r2SCAN+D4 gives ZnSeO4 [I4_1/a] (+1.5% uniaxial strain along [100], other dimensions held) a theoretical minimum direct energy gap of 2.989 eV.

DD-RSH-CAM predicts that C20H14S2 [P2_1/c] (at 3 GPa) has a theoretical minimum direct energy gap of 2.161 eV.

DFT-r2SCAN predicts that Mg3P2 [C2/m] has a theoretical minimum direct energy gap of 2.355 eV. Experimentally, Mg3P2 (Ia-3) has a band gap of 1.6 eV (approximate value).

HSE06+D3(BJ) predicts that C8H4Br2O2 [C2/c] has a theoretical minimum direct energy gap of 4.716 eV.

r2SCANh gives CsNaY2Se4 [P-6m2] a theoretical minimum direct energy gap of 3.502 eV.

DFT-HSE06 gives CdS [R3m] a theoretical minimum direct energy gap of 2.202 eV. When CdS (hexagonal, P63mc) is measured, the band gap is 2.42 eV.

PBEsol0 predicts that RbReO4 [I4_1/a] (+1% biaxial strain in the (100) plane) has a theoretical minimum direct energy gap of 6.443 eV.

DFT (LDA) predicts that ordered Cd0.5Zn0.5Se0.5Te0.5 [Cc] has a theoretical minimum direct energy gap of 0.610 eV.

DFT-HSE06 gives Ca3SeTe2 [Immm] a theoretical minimum direct energy gap of 2.979 eV.

PBE0 predicts that Ca2LaTaO6 [R-3] (+0.8% biaxial strain in the (0001) plane) has a theoretical minimum direct energy gap of 6.096 eV.

PBEsol+D3(BJ) gives LiBGeO4 [I-4] a theoretical minimum direct energy gap of 5.031 eV.

r2SCAN0 predicts that BaCu2GeS3Se [P1] (+2% biaxial strain in the (100) plane) has a theoretical minimum direct energy gap of 2.936 eV.

DFT-r2SCAN gives the (100) face of Ba2Ca2SbBiS [I4mm] (5.2 Å film) a theoretical minimum direct energy gap of 1.592 eV.

rVV10 predicts that h-BN (+3% shear strain between [1-100] and [0001]) has a theoretical minimum direct energy gap of 4.466 eV. As measured, BN (hexagonal layered, P63/mmc) has a smallest direct gap of 6.36 eV (film, 300 K, photocurrent excitation spectroscopy).

DFT-r2SCAN predicts that Ca4Ti3O10 [I4/mmm] (on the lattice of Ca4Zr3O10) has a theoretical minimum direct energy gap of 2.455 eV.

M06 predicts that GeBi4Te7 [P-3m1] (-3% biaxial strain in the (0001) plane, other dimensions held) has a theoretical minimum direct energy gap of 1.696 eV. As measured, unstrained GeBi4Te7 (P-3m1) has a band gap of 0.21 eV (electrical resistivity).

GW (G₀W₀@HSE06) predicts that SrHgAsH [P3m1] has a theoretical minimum direct energy gap of 1.012 eV.

DFT-HSE06 predicts that NaTlTe2 [P-4m2] (on the lattice of NaInTe2) has a theoretical minimum direct energy gap of 0.761 eV.

DFT-PBEsol gives ordered Cd0.75Mg0.25S0.75Se0.25 [R3m] a theoretical minimum direct energy gap of 1.350 eV.

HSE06+D3(BJ) gives Hf2PtS2Se4 [Cm] (+1% uniaxial strain along [001]) a theoretical minimum direct energy gap of 1.667 eV.

DFT-HSE06 gives K2TeBr4I2 [C2/m] (-3% biaxial strain in the (010) plane, other dimensions held) a theoretical minimum direct energy gap of 2.686 eV, a direction-averaged hole mass m_h (harmonic mean) of 1.111 m_e, a strain energy E_s of 4.293 meV per atom and a mean biaxial stress (tension positive) of -0.704 GPa.

HSE12s predicts that BeTe [F-43m] (+2.4% biaxial strain in the (110) plane) has a theoretical minimum direct energy gap of 4.041 eV. When unstrained BeTe (F-43m) is measured, the smallest direct gap is 4.1 eV (298 K).

r2SCAN+D4 gives ZnGa2O4 [Imma] a theoretical minimum direct energy gap of 2.135 eV.

OFR2 predicts that Sc2GeTe4 [P-1] has a theoretical minimum direct energy gap of 0.830 eV.